PBEsol+SOC predicts that MgHf2Rh intermetallic (P4mm, tetragonal) (at a pressure of 6 GPa) has a DOS within ~0.2 eV of EF of 0.445 states/eV per atom.
HSE06 predicts that the (101) surface plane of niobium boride Nb3B2 (P4/mbm, tetragonal) (4.3 Å thick film) has a DOS within ~0.2 eV of EF of 0.453 states/eV per atom.
r²SCAN predicts that TiIrPtNi (Pmmm) has a DOS within ~0.2 eV of EF of 0.750 states/eV per atom and a mean Fermi velocity ⟨vF⟩ of 2.886 10⁵ m/s.
GGA-PBEsol predicts that the (10-11) surface plane of Ce2O2S (P-3m1, trigonal) (12.1 Å thick film) has a DOS within ~0.2 eV of EF of 2.393 states/eV per atom, a spin polarization near EF of 93.15 % and a largest atomic spin magnetic moment of 0.809 μB.
GGA-PBEsol gives the uranium copper phosphide UCu2P2 (P-3m1, trigonal) ((10-10) biaxial strain, ε = +0.75%) (remark: doubtful) a DOS within ~0.2 eV of EF of 0.864 states/eV per atom, a largest atomic spin magnetic moment of 1.725 μB and an E_strained − E_unstrained of 1.390 meV atom⁻¹. Measurements on unstrained UCu2P2 (P-3m1) find an ordered moment of 2 μB (for U).
r²SCAN+rVV10 predicts that BaIrNiZn (R3m) has a DOS within ~0.2 eV of EF of 0.526 states/eV per atom and a mean Fermi velocity ⟨vF⟩ of 3.910 10⁵ m/s.
HISS gives the lanthanum rhodium aluminum silicide La2Rh2AlSi (P4mm, tetragonal) a DOS within ~0.2 eV of EF of 0.354 states/eV per atom, an isotropic shear modulus μ (Hill approximation) of 45.95 GPa, a modulus of elasticity (Hill average) of 112.2 GPa, an elastic stiffness constant C11 of 179.6 GPa, an elastic stiffness constant C12 of 61.64 GPa and an elastic stiffness constant C13 of 37.08 GPa.
r²SCAN+SOC gives V3WSi2 (Fmm2) (on the lattice of Ta3WSi2) a DOS within ~0.2 eV of EF of 1.009 states/eV per atom.
HSE06 predicts that CoInNi4 (Pm) has a DOS within ~0.2 eV of EF of 0.265 states/eV per atom, a spin polarization near EF of -6.39 % and a largest atomic spin magnetic moment of 2.136 μB.
LDA predicts that corundum-type V2O3 (R-3c) (-0.5% biaxial strain in the (11-20) plane) has a DOS within ~0.2 eV of EF of 0.683 states/eV per atom, a spin polarization near EF of 57.26 % and a largest atomic spin magnetic moment of 0.933 μB. Measurements on unstrained V2O3 (R-3c) find an ordered moment of 1.2 μB (for V).
HSE12+SOC gives the titanium vanadium carbide TiVC (Pmn21, orthorhombic) a DOS within ~0.2 eV of EF of 0.295 states/eV per atom.
r²SCAN+D3(BJ)+SOC gives Ti2TaRe3 (P3m1) a DOS within ~0.2 eV of EF of 0.643 states/eV per atom.
LDA gives TiWN (P31m) a DOS within ~0.2 eV of EF of 0.420 states/eV per atom.
LDA (VWN) gives ZrTiSe4 (P2/m) a DOS within ~0.2 eV of EF of 0.221 states/eV per atom.
HISS+SOC gives a (010) film of Y2ScRh3 (about 14 Å thick ({110} on the underlying cubic axes), with Ir for the outermost Rh) a DOS within ~0.2 eV of EF of 0.412 states/eV per atom.
MS-B86bl predicts that the molybdenum titanium selenide Mo2TiSe6 (C2/m, monoclinic) (remark: doubtful) has a DOS within ~0.2 eV of EF of 0.262 states/eV per atom.